At the r2SCAN+rVV10, for the best-conducting or the mean polarisation level, NiY$_2$Po$_6$ in No. 38 shows an energy of the lowest plasmon for the best-conducting or the mean polarisation of 14.44 eV.

According to r2SCAN meta-GGA, SiBCP in No. 160 has a calculated Kane energy of the transition across the least direct gap of 0.84 eV.

At the r2SCAN meta-GGA level, MnCoPtAl in R-3m shows a density of 10.58 g/cm³, an energy above competing phases of 38 meV/atom, a cohesive energy of 4.98 eV/atom and a states at Fermi level of 0.22 per eV per atom.

According to PBEsol+DMFT at 600 K with a fixed double counting, TcSr$_3$N$_3$ in No. 176 (double counting: fixed, kelvin: 600) has a magnetic ions' share of the states at the poorer edge of the gap by DMFT, taken as 0 if there is no gap or a wide band sets it of 0.0 %.

At the r2SCAN meta-GGA level, ScTiH3 in R3m shows a phonon-limited resistivity at 300 K along the best direction in r2SCAN of 35.65 μΩ cm, a ratio of the highest to the lowest resistivity by direction in r2SCAN of 2.44, a phonon-limited resistivity at 77 K by Ziman's formula in r2SCAN of 6.41 μΩ cm, a rise of the phonon-limited resistivity with temperature at 300 K of 0.386 % per K, a Drude lifetime of the electrons at 300 K in r2SCAN of 8.6 fs and a plasma energy in r2SCAN of 3.58 eV.

At the r2SCAN+rVV10 level, Na$_2$GeSeCl$_2$ in No. 31 (remark: or more) shows an electron mass in the heaviest direction of 50 mₑ and a hole mass in the heaviest direction of 50 mₑ.

According to DFT (PBE), a two-dimensional crystal of PtSe$_2$ (remark: doubtful: it includes the strain energy of another functional's geometry) has an energy of formation of -0.4 eV/atom.

At the r2SCAN+rVV10 level, Be$_2$BO$_3$Br in No. 155 shows a density of 2.79 g/cm³, an energy above competing phases of -44 meV/atom and a cohesive energy of 5.96 eV/atom.

According to DFT (PBEsol), rock salt BaSe in No. 225 (-1.5% uniaxial strain along [110]) has a volume of 35 Å³/atom. Experiment gives unstrained BaSe (Fm-3m) a volume of 35.94 Å³/atom (diffraction).

According to r2SCAN+rVV10, ordered K$_{0.5}$Li$_{0.5}$AlSb in No. 187 has a density of 3.53 g/cm³, an energy above competing phases of 76 meV/atom and a cohesive energy of 3.00 eV/atom.

According to r2SCAN meta-GGA, CsAsF6 in R-3 has a volume of 17 Å³/atom.

At the r2SCAN meta-GGA level, Ba in Im-3m (at 4.5 GPa) shows a volume of 46 Å³/atom. Measurements on Ba (Im-3m) at ambient pressure find a volume of 62.50 Å³/atom (5 K, diffraction).

At the r2SCAN meta-GGA level, Hf$_2$Lu$_2$O$_7$ in No. 40 shows an energy of formation of -3.8 eV/atom.

At the DFT (PBE) level, Ga$_2$Eu in No. 74 shows an energy of formation of -0.6 eV/atom.

At the DFT-LDA level, CdPbSe2 in P-4m2 (remark: doubtful) shows a mean electronic relative permittivity of 8.582 and a long-wavelength refractive index (mean over directions) of 2.930.

According to HSE06 hybrid DFT, Zn$_2$As$_3$Br in No. 15 has an energy of formation of -0.4 eV/atom.

According to DFT (PBEsol), rock-salt KBr in Fm-3m has a density of 2.806 g/cm³, a mean distance to the nearest neighbour of 3.278 Å, a lattice constant a of 6.556 Å and a mean distance from the K site to its 6 nearest neighbours of 3.278 Å. Experiment gives KBr (Fm-3m) a density of 2.744 g/cm³ (rock salt, 298 K, X-ray density) and a = 6.6 Å (NaCl type, 298 K).

According to r2SCAN meta-GGA, double perovskite YBa$_2$SbO$_6$ has a bulk modulus of 144 GPa.

According to GFN1-xTB (tight binding), ordered Ge$_{0.25}$Si$_{0.75}$ in No. 156 has a volume of 23 Å³/atom.

At the r2SCAN+rVV10 level, PbTlSCl in No. 63 shows an energy of formation of -0.9 eV/atom.

According to HSE06@PBE, LaRbO$_2$ in No. 166 (on the lattice of KLaO2) has a calculated band gap of 4.8 eV.

At the r2SCAN meta-GGA level, Al$_5$CuHf$_2$ in No. 123 shows an energy of formation of -0.4 eV/atom.

At the a learned potential, at 300 K with vibrations, on a structure that the potential relaxed and DFT didn't level, OsV$_{13}$Sb$_2$ in No. 202 shows a volume at 300 K with vibrations by a learned potential of 14.46 Å³ per atom.

At the DFT-LDA level, Ag$_3$Ba$_2$Ge$_5$ in No. 115 (compare: unasked) shows a volume in LDA of 21.55 Å³ per atom and a formation energy in LDA of -0.380 eV per atom.